Computed values

Ba2Cr3As2O2 (#139) by r2SCAN -> formation energy relative to the convex hull 17 meV per atom, cohesive energy Ec 4.39 eV atom⁻¹, DOS at EF 0.40 per eV per atom, band value of the electronic specific heat coefficient 8.46 mJ/(mol K²), volumetric mass density 5.89 g cm⁻³
Ti2NiPtAl10 (#139) by PBEsol+DMFT -> electronic specific heat coefficient Cel/T 21.08 mJ/(mol K²)
NbMnRu2 (P4/mmm) by r2SCAN -> formation energy relative to the convex hull 20 meV per atom, cohesive energy Ec 5.86 eV atom⁻¹, DOS at EF 0.36 per eV per atom, band value of the electronic specific heat coefficient 3.40 mJ/(mol K²), volumetric mass density 9.77 g cm⁻³
Ni3Sb (P63/mmc), at 5 GPa by PBEsol+DMFT -> electronic specific heat coefficient Cel/T 11.056 mJ/(mol K²)
Zr5Sn3 (P63/mcm) by r2SCAN+rVV10, quasi-harmonic to first order, at constant pressure, with the electrons' part, if any -> heat capacity at constant pressure at room temperature (r2SCAN) 195.2 J/(mol K)
CuS2F (C2221) by PBEsol+DMFT -> electronic specific heat coefficient Cel/T 1.092 mJ/(mol K²)
Mg2PtGe (#11) by r2SCAN -> formation energy relative to the convex hull 57 meV per atom, cohesive energy Ec 3.81 eV atom⁻¹, DOS at EF 0.38 per eV per atom, band value of the electronic specific heat coefficient 3.64 mJ/(mol K²), volumetric mass density 7.33 g cm⁻³, SOC-corrected formation energy -0.547 eV atom⁻¹
C15 MgCu2 by r2SCAN -> formation energy relative to the convex hull 0.0 meV per atom, cohesive energy Ec 3.29 eV atom⁻¹, DOS at EF 0.39 per eV per atom, band value of the electronic specific heat coefficient 2.79 mJ/(mol K²), volumetric mass density 5.97 g cm⁻³; vs observed: Sommerfeld coefficient 3.12 mJ/(mol K²) (from the heat capacity), density 5.76 g/cm³ (single crystal, 298 K)
LaCuOSe (#129), element: Cu by r2SCAN, harmonic -> ratio of the frequencies just above and just below the lowest phonon gap in r2SCAN (1 for a gapless spectrum) 1.36, r2SCAN zero-point vibrational energy 34.0 meV per atom, r²SCAN-calculated S_vib at 298 K 140.0 J/(mol K), centroid of the Cu-projected phonon DOS calculated with r2SCAN 87 1/cm, ⟨F⟩_Cu (r²SCAN) 34 N/m, RMS displacement of Cu along one axis at 0 K (r2SCAN) 0.0602 Å
Ti2CF2 (#164) by PBEsol+DMFT -> electronic specific heat coefficient Cel/T 6.240 mJ/(mol K²)
Mg2HfCo9 (#166) by r2SCAN -> formation energy relative to the convex hull 52 meV per atom, cohesive energy Ec 4.39 eV atom⁻¹, DOS at EF 0.89 per eV per atom, band value of the electronic specific heat coefficient 25.3 mJ/(mol K²), volumetric mass density 8.10 g cm⁻³, SOC-corrected formation energy -0.034 eV atom⁻¹
Ti2WAl (#123) by r2SCAN -> lowest optical phonon frequency at Γ (imaginary shown as negative) 188.0 1/cm, mean coefficient of linear thermal expansion at room temperature 6.794 ppm/K, mean Gruneisen parameter ⟨γ⟩ (300 K) 1.316, heat capacity at constant pressure (300 K) 92.60 J/(mol K), S(298.15 K) 108.44 J/(mol K)